N2OTaY (space group Pmc21), (110) face, slab thickness = 9.4 Å by HSEsol → surface IP 6.57 eV
Nb2O6Pd (space group C2/c) by r2SCAN shifted to the HSE06 gap → E_onset (direct absorption, α = 1/μm) 2.83 eV, computed excess of the optical onset over the energy gap 0.21 eV, E_onset (direct absorption, α = 10/μm) 2.97 eV, linear absorption coefficient (direct transitions, 589 nm) 0.00 per μm, limiting efficiency of a 0.5-micrometre-thick solar cell based on the direct absorption spectrum 6.3 %
Ca2LaSr8 (space group C2/m) by r²SCAN → Sr–Ca nearest-neighbor distance 4.12 Å, Sr–Sr nearest-neighbor distance 4.12 Å, Sr–La nearest-neighbor distance 4.14 Å
ordered PbZn3Se2Te1.5S0.5 (space group Fmm2) by GGA-PBEsol → volume 27.2 Å³ per atom
HgLa2O4 (space group C2/m) by r²SCAN → energy above the ground-state hull 0.0 meV per atom, cohesive energy per atom 5.63 eV per atom, calculated density 7.27 g/cm^3, heat of formation with spin-orbit effects included -2.829 eV per atom
Ge4Ni15Sn (space group P4/mmm) by r²SCAN → total spin magnetization with SOC 0.49 μB per formula unit
AgGeInTe4 (space group I-4), point defect Ag_In by r2SCAN+rVV10 with HSE06 band edges (remark: further charges may be stable) → (0/-1) level relative to the valence band maximum 0.14 eV, (0/-1) level's depth below the conduction band minimum 1.20 eV, (-1/-2) level relative to the valence band maximum 0.42 eV, (-1/-2) level's depth below the conduction band minimum 0.93 eV
Hf2Ru3Ti (space group P4/mmm) by r²SCAN → plasma frequency ωp 4.25 eV, r.m.s. Fermi speed 7.53 ×10⁵ m/s, ρλ 20.8 ×10⁻¹⁶ Ω m², minimum plasma frequency 4.21 eV, largest principal value of ωp 4.34 eV, best-axis ρλ 19.6 ×10⁻¹⁶ Ω m²
CsO3P (space group Pnma) by r²SCAN (remark: has imaginary modes) → lowest phonon frequency ω_min (imaginary shown as negative) -42 cm^-1, highest phonon frequency ω_max 1308 cm^-1, highest long-wavelength LO phonon frequency ωLO 1308 cm^-1
τ-AlMn (space group P4/mmm), uniaxial strain ε = +0.5% along [100] by HISS (remark: doubtful) → lowest optical phonon frequency at Γ (imaginary shown as negative) 220.2 cm^-1
AgCuF3 (space group I4/mmm) by r²SCAN → energy above the ground-state hull 41 meV per atom, cohesive energy per atom 3.42 eV per atom, calculated density 6.05 g/cm^3
C2Si2Zr3 (space group P-3m1) by GGA-PBEsol → calculated density 5.42 g/cm^3, E_compound − E_competing phases 189 meV per atom, N(EF) 0.24 per eV per atom
Ag2SbTeSe4 (space group C2/c) by r²SCAN → enthalpy of formation -0.09 eV per atom
Hf2Ir (space group P4/mmm) by HSE → density of states N(E) averaged over approximately EF ± 0.2 eV 0.669 states/eV per atom
BiCuY4 (space group P21/m) by r²SCAN → Curie temp. 113 K, mean-field critical temperature 148 K, paramagnetic Curie temperature θp 145 K, magnon band width 187 meV
BeLi2O4Pb (space group I-4) by r²SCAN → Vzz at the Pb nucleus -2.07 ×10²¹ V/m², lead electric field gradient (EFG) asymmetry parameter 0.00, Vzz at the Be nucleus 0.06 ×10²¹ V/m², beryllium electric field gradient (EFG) asymmetry parameter 0.00, size of the Be NMR quadrupolar coupling CQ 0.076 MHz, highest zero-field quadrupole resonance frequency of the Be nuclei 0.038 MHz
SrPt4Au8 (space group I4/mmm) by r²SCAN → volume 18.5 Å³ per atom
Rb6PaO6 (space group R-3) by r²SCAN → Pa–O nearest-neighbor distance 2.18 Å, Rb–O nearest-neighbor distance 2.74 Å
Au3Bi8Ni (space group R-3) by r2SCAN+rVV10 → volume 26.5 Å³ per atom
N2Si (space group Pa-3) by r²SCAN → band-gap shift per unit pressure 19.6 meV/GPa, computed dE_g/d ln V -6.89 eV, computed volume deformation potential of the minimum direct band gap -3.87 eV, bulk modulus (K) 351 GPa; vs experimental value: bulk modulus 354 GPa
In4Se3S (space group P63mc) by r2SCAN+rVV10 and r2SCAN → maximum e33 over all directions 0.01 C/m2, maximum longitudinal piezoelectric coefficient d33* 0.4 pC/N, maximum shear piezoelectric coefficient d 0.6 pC/N, hydrostatic piezoelectric strain coefficient (magnitude) 0.2 pC/N, maximum longitudinal g coefficient 5.6 mV m/N, maximum k_t² 0.0 %
C4H6O2N2 (space group Pc) by r2SCAN+rVV10 → volume 9.1 Å³ per atom; vs experimental value: volume 9.60 Å³/atom (100 K, diffraction)
Cl6CsLiNp (space group P-31c) by r2SCAN+U → size of the spin moment per neptunium atom with spin-orbit interaction included 2.73 Bohr magnetons, total spin magnetization with SOC 2.87 μB per formula unit
GeLaMg2 (space group P4/mmm) by r²SCAN → elastic modulus c11 96.8 GPa, elastic modulus c12 53.7 GPa, elastic modulus c13 21.5 GPa, elastic modulus c33 71.9 GPa, elastic modulus c44 36.2 GPa, elastic modulus c66 55.1 GPa
SrAl3CmO7 (space group Cmm2) by r2SCAN shifted to the HSE06 gap → static refractive index n(0) 1.74, high-frequency dielectric constant ε∞ 3.02, index of refraction n for 589 nm light 1.76, birefringence in the long-wavelength limit 0.030, birefringence (λ = 589 nm) 0.032, Vd 56
Ba2BiSbO6 (space group Fm-3m) by r²SCAN → Vzz at the Ba nucleus 0.00 ×10²¹ V/m², Vzz at the Bi nucleus 0.00 ×10²¹ V/m², Vzz at the Sb nucleus 0.00 ×10²¹ V/m², Vzz at the O nucleus 8.85 ×10²¹ V/m², oxygen electric field gradient (EFG) asymmetry parameter 0.00, size of the O NMR quadrupolar coupling CQ 5.48 MHz
Ba2In3Mg4Zn (space group P-4m2) by r²SCAN → spectral extent of optical hyperbolicity 0.00 eV, average interband dielectric loss factor ε″ over the 800–2500 nm band 29
K2NiF4-type Ba2O4Sn, point defect Al_Sn, Δμ at the growth limit of lowest defect ΔHf by r2SCAN with HSE06 band edges (remark: further charges may be stable) → E_form at the VBM (q = 0) 1.24 eV, E_form at the VBM (q = -1) 2.58 eV
TiW2TaC4 (space group P2/m) by HSE → computed VBM–CBM gap 0.00 eV
Hg3MnSe4 (space group P-43m) by DFT-LDA → density of states N(E) averaged over approximately EF ± 0.2 eV 0.085 states/eV per atom, spin polarisation in the vicinity of the Fermi level 33.91 %, largest local magnetic moment (spin contribution) 3.925 Bohr magnetons, E_MAE (easy axis > 0) 0.000 meV per atom, uniaxial magnetocrystalline anisotropy constant Ku (positive for easy axis) 0.000 MJ/m³, element-resolved orbital moment for the most magnetic element 0.015 Bohr magnetons
K2Zn3SnP4 (space group Cm) by r²SCAN → average Bader charge of K 0.78 e, average Bader charge of Zn 0.63 e, average Bader charge of Sn 0.98 e, average Bader charge of P -1.10 e
BiCdK2SbSr (space group Pmc21) by r2SCAN+rVV10 → Cd–Sb nearest-neighbor distance 3.00 Å, Cd–Bi nearest-neighbor distance 3.01 Å, K–Sb nearest-neighbor distance 3.39 Å, Sr–Bi nearest-neighbor distance 3.39 Å, K–Bi nearest-neighbor distance 3.40 Å